Calculated properties

When LiGaF3 (space group P-1) is calculated with PBEsol, harmonic, the PBEsol first phonon gap edge ratio (upper/lower, 1 if gapless) is 1.02, the PBEsol zero-point energy is 51.5 meV per atom and the harmonic lattice entropy at 298 K from PBEsol phonons is 127.5 J/(mol K). We ran PBEsol on Nb3Sb (space group Pm-3n) and found that its softest optical mode frequency at q = 0 (negative if unstable) is 113.3 1/cm, its average linear CTE at 300 K is 6.889 ppm/°C, its Gruneisen gamma at 300 K is 1.763, its molar heat capacity at constant pressure and 300 K is 96.52 J/(mol K) and its 298.15 K entropy is 126.36 J/(mol K). In experiments on Nb0.75Sb0.25 (alloy, Pm-3n), the heat capacity is 24.45 J/(mol K) (300 K, heat-pulse calorimetry). When RuSiO4 (space group I4_1md) is calculated with PBEsol, the average linear CTE at 300 K is 4.181 ppm/°C, the Gruneisen gamma at 300 K is 1.203, the molar heat capacity at constant pressure and 300 K is 98.16 J/(mol K) and the 298.15 K entropy is 69.18 J/(mol K). We ran PET-OMAD, quasi-harmonic to first order, at constant pressure (on a structure that the potential relaxed and DFT didn't) on L12 NbIr3 and found that its MLIP-predicted specific heat at constant pressure at 300 K is 96.4 J/(mol K). When YNi2In (space group Fm-3m) is calculated with a learned potential, harmonic, at constant volume, on a structure that the potential relaxed and DFT didn't, the MLIP harmonic CV(298 K) is 96.0 J/(mol K). When OsBeGe (space group Fdd2) (element: Ge) is calculated with PBEsol, harmonic, at constant volume, the harmonic Cv(298 K) from PBEsol is 63.9 J/(mol K). When K3Ni6Ge2P4 (space group Cm) is calculated with PBEsol, quasi-harmonic to first order, at constant pressure, the Cp at 300 K (PBEsol) is 350 J/(mol K). We ran PET-OMAD-S (machine-learned potential) on B2 TaMo and found that its average linear CTE at 300 K is 7.035 ppm/°C, its Gruneisen gamma at 300 K is 1.881, its molar heat capacity at constant pressure and 300 K is 47.92 J/(mol K) and its 298.15 K entropy is 67.38 J/(mol K). We ran r2SCAN, harmonic on Mg2Ge (space group Pnma) (element: Ge) and found that its r2SCAN ratio of the top to the bottom of the first phonon gap (1 if gapless) is 1, its zero-point energy (r2SCAN) is 33.1 meV per atom, its S_vib(298 K, r2SCAN) is 95.7 J/(mol K), its Ge phonon band center from r2SCAN is 134 1/cm, its mean force constant of Ge (r2SCAN) is 91 N/m and its 1D u_rms(Ge) at 0 K (r2SCAN) is 0.0458 Å. In the lab, Mg2Ge (Fm-3m) shows a standard entropy of 20.67 cal/(mol K) (298 K). We ran PBEsol, harmonic, at constant volume on IrSbS (space group Pca2_1) (element: Sb) and found that its harmonic Cv(298 K) from PBEsol is 67.5 J/(mol K). We ran a learned potential, harmonic, on a structure that the potential relaxed and DFT didn't on Zn2P2Se6 (space group R-3) and found that its first phononic band gap edge ratio from a machine-learned interatomic potential (upper/lower, 1 when there is no gap) is 1.06, its zero-point energy from a machine-learned potential is 34.4 meV per atom and its vibrational entropy at 298 K by a learned potential is 352 J/(mol K). When LuMgNi2B8 (space group Amm2) is calculated with PET-OMat, quasi-harmonic to first order, at constant pressure, on a structure that the potential relaxed and DFT didn't, the MLIP-predicted specific heat at constant pressure at 300 K is 204 J/(mol K). We ran PET-OMAD-S (machine-learned potential) on TaSiC2 (space group P3m1) and found that its softest optical mode frequency at q = 0 (negative if unstable) is 133.5 1/cm, its average linear CTE at 300 K is 2.865 ppm/°C, its Gruneisen gamma at 300 K is 0.741, its molar heat capacity at constant pressure and 300 K is 68.12 J/(mol K) and its 298.15 K entropy is 65.48 J/(mol K). We ran PBEsol on L12 ScAl3 and found that its average linear CTE at 300 K is 12.47 ppm/°C, its Gruneisen gamma at 300 K is 1.562, its molar heat capacity at constant pressure and 300 K is 91.12 J/(mol K) and its 298.15 K entropy is 93.28 J/(mol K). Measurements on ScAl3 (Pm-3m) find a linear thermal expansion coefficient of 16 10⁻⁶/K (polycrystal, 298 to 1173 K, push-rod dilatometry). When NaSiBO4 (space group Pca2_1) is calculated with a learned potential, harmonic, on a structure that the potential relaxed and DFT didn't, the first phononic band gap edge ratio from a machine-learned interatomic potential (upper/lower, 1 when there is no gap) is 1.22, the zero-point energy from a machine-learned potential is 104.0 meV per atom and the vibrational entropy at 298 K by a learned potential is 93.1 J/(mol K). We ran PET-OMAD-S (machine-learned potential) on A-type Y2O3 (space group P-3m1) and found that its softest optical mode frequency at q = 0 (negative if unstable) is 138.7 1/cm, its average linear CTE at 300 K is 12.01 ppm/°C, its in-plane (⊥ c) coefficient of linear thermal expansion at 300 K is 8.280 ppm/°C, its αc at 300 K is 19.45 ppm/°C, its Gruneisen gamma at 300 K is 2.014 and its molar heat capacity at constant pressure and 300 K is 103.50 J/(mol K). Measurements on Y2O3 (Ia-3) find a linear thermal expansion coefficient of 8.1 10⁻⁶/K (polycrystal, 298 to 1273 K, interferometric dilatometry) and a heat capacity of 103 J/(mol K). Measurements on Y2O3 (bcc, Ia-3) find a Grüneisen parameter of 1.09 (high-temperature value, thermal expansion). Measurements on Y2O3 (cubic, Ia-3) find a linear thermal expansion coefficient of 7.7 10⁻⁶/K. When ordered Cd0.5Hg0.5S (space group P-4m2) is calculated with PBEsol, the softest optical mode frequency at q = 0 (negative if unstable) is 34.01 1/cm, the average linear CTE at 300 K is 3.013 ppm/°C, the Gruneisen gamma at 300 K is 0.358, the molar heat capacity at constant pressure and 300 K is 46.66 J/(mol K) and the 298.15 K entropy is 80.08 J/(mol K). We ran PET-OMAD-S (machine-learned potential) on rock-salt ScS (under 5 GPa pressure) and found that its average linear CTE at 300 K is 10.44 ppm/°C, its Gruneisen gamma at 300 K is 1.774, its molar heat capacity at constant pressure and 300 K is 44.32 J/(mol K) and its 298.15 K entropy is 47.22 J/(mol K). When Cs2K2CdP2 (space group R-3m) (element: K) is calculated with r2SCAN+rVV10, harmonic, at constant volume, the harmonic phonon specific heat Cph at 298 K using the r2SCAN functional is 168.7 J/(mol K). We ran PET-OMAD-S (machine-learned potential) on NbIr (space group P4/mmm) and found that its softest optical mode frequency at q = 0 (negative if unstable) is 148.9 1/cm, its average linear CTE at 300 K is 8.532 ppm/°C, its in-plane (⊥ c) coefficient of linear thermal expansion at 300 K is 5.227 ppm/°C, its αc at 300 K is 15.14 ppm/°C, its Gruneisen gamma at 300 K is 2.514 and its molar heat capacity at constant pressure and 300 K is 48.82 J/(mol K). We ran PET-OMat, harmonic, at constant volume, on a structure that the potential relaxed and DFT didn't on Co3(PO4)2(OH)2 (space group P-1) and found that its MLIP harmonic CV(298 K) is 260 J/(mol K). We ran PBEsol on ordered Ga0.25Al0.75As (space group P-43m) and found that its softest optical mode frequency at q = 0 (negative if unstable) is 79.13 1/cm, its average linear CTE at 300 K is 4.390 ppm/°C, its Gruneisen gamma at 300 K is 0.581, its molar heat capacity at constant pressure and 300 K is 44.84 J/(mol K) and its 298.15 K entropy is 58.10 J/(mol K). When LiNi2H3 (space group C2/c) is calculated with a learned potential, quasi-harmonic to first order, at constant pressure, on a structure that the potential relaxed and DFT didn't, the MLIP-predicted specific heat at constant pressure at 300 K is 97.2 J/(mol K). When ordered Si0.5Ge0.5 (space group P-6m2) is calculated with PBEsol, the softest optical mode frequency at q = 0 (negative if unstable) is 66.11 1/cm, the average linear CTE at 300 K is 3.798 ppm/°C, the in-plane (⊥ c) coefficient of linear thermal expansion at 300 K is 3.575 ppm/°C, the αc at 300 K is 4.244 ppm/°C, the Gruneisen gamma at 300 K is 0.549 and the molar heat capacity at constant pressure and 300 K is 21.60 J/(mol K).